First-principles data

- Ca4Ge3Mg4Si (space group I4mm, No. 107): SevenNet-0 (machine-learned potential) enthalpy of formation -0.54 eV/atom
- C5H10N2S2 (space group C2/c, No. 15): rVV10 enthalpy of formation -0.09 eV/atom
- Sc2O3 (scandium oxide) (space group R-3c, No. 167), spin-unpolarized: DFT (r2SCAN) enthalpy of formation -3.82 eV/atom [measured: Sc2O3 (C-type (bcc), Ia-3): formation enthalpy = -1909 kJ/mol, or -3.957 eV/atom (298.15 K)]
- Ag2GaO4 (silver gallium oxide) (space group I4_1/a, No. 88): MACE-MPA-0 (machine-learned potential) enthalpy of formation -0.68 eV/atom
- Br2ClInPb (space group Cmcm, No. 63): r2SCAN+rVV10 enthalpy of formation -1.02 eV/atom
- IrGa (space group P213): DFT (r2SCAN) enthalpy of formation -0.42 eV/atom [measured: IrGa (Pm-3m): formation enthalpy = -86.6 kJ/mol, or -0.4488 eV/atom (298 K, direct synthesis calorimetry)]
- intermetallic MgInSn4 (space group C2/m, No. 12): DFT (r2SCAN) enthalpy of formation 0.07 eV/atom
- intermetallic Ca2Zn3Al6 (space group P-62m, No. 189): DFT (r2SCAN) enthalpy of formation -0.27 eV/atom
- C8H8O4F2 (space group P-1, No. 2): r2SCAN+rVV10 enthalpy of formation -0.56 eV/atom
- UZrS4 (uranium zirconium sulfide) (space group C2/m, No. 12): r2SCAN+rVV10 enthalpy of formation -1.72 eV/atom
- C2NaO6Pu (space group Pmc2_1, No. 26): r2SCAN+U enthalpy of formation -2.29 eV/atom
- Na2Ga2GeSn (space group P-6m2): hybrid DFT (HSE06) enthalpy of formation -0.03 eV/atom
- ScHf4N4 (scandium hafnium nitride) (space group I4/m, No. 87): DFT (r2SCAN) enthalpy of formation -1.75 eV/atom
- Tl2SnS3 (space group C2/m): r2SCAN, corrected for spin-orbit coupling enthalpy of formation -0.45 eV/atom
- intermetallic Pt12AuIn3 (space group P4/mmm, No. 123): DFT (r2SCAN) enthalpy of formation -0.30 eV/atom
- BrCs2F (space group P4/nmm, No. 129): r2SCAN+rVV10 enthalpy of formation -2.44 eV/atom
- KAm2F8 (potassium americium fluoride) (space group C2/m, No. 12): DFT (r2SCAN) enthalpy of formation -3.69 eV/atom
- AgCu4Ta3O12 (space group P-1): r2SCAN+U enthalpy of formation -1.98 eV/atom
- EuSnI4 (space group P21): DFT (r2SCAN) enthalpy of formation -1.18 eV/atom
- GaAl4P2As3 (space group Imm2): MS0 (remark: doubtful: it includes the strain energy of another functional's geometry) enthalpy of formation -0.64 eV/atom
- CrMn2O24P6V3 (space group P1, No. 1): r2SCAN+U enthalpy of formation -2.49 eV/atom
- InNdO5Si (space group P2_1/c, No. 14), spin-unpolarized: DFT (r2SCAN) enthalpy of formation -2.92 eV/atom
- BeGa2Se4 (beryllium gallium selenide) (space group Pmn2_1, No. 31): r2SCAN+rVV10 enthalpy of formation -0.77 eV/atom
- intermetallic DyY2PdIn5 (space group Amm2, No. 38): DFT-PBEsol enthalpy of formation -0.65 eV/atom
- pyrite-type NiS2 (space group Pa-3, No. 205): r2SCAN-L enthalpy of formation -0.37 eV/atom [measured: formation enthalpy = -124.9 kJ/mol (298 K)]
- TaNb2N3 (tantalum niobium nitride) (space group Cm, No. 8): PET-OMAD-S (machine-learned potential) enthalpy of formation -1.36 eV/atom
- half-Heusler PtSnTi (space group F-43m, No. 216): hybrid DFT (HSE06) enthalpy of formation -0.97 eV/atom
- intermetallic AuGa2 (space group Fm-3m, No. 225): r2SCAN+D4 enthalpy of formation -0.22 eV/atom
- Rb3K4LiCl8 (rubidium potassium lithium chloride) (space group C2/m, No. 12): r2SCAN+rVV10 enthalpy of formation -2.21 eV/atom
- intermetallic LuGa2 (space group P6/mmm, No. 191): DFT (r2SCAN) enthalpy of formation -0.63 eV/atom
- ZnAl2S4 (zinc aluminum sulfide) (space group R-3m, No. 166): DFT (LDA) enthalpy of formation -1.07 eV/atom
- C18H14Cl4N2O6 (space group P-1, No. 2): r2SCAN+rVV10 enthalpy of formation -0.35 eV/atom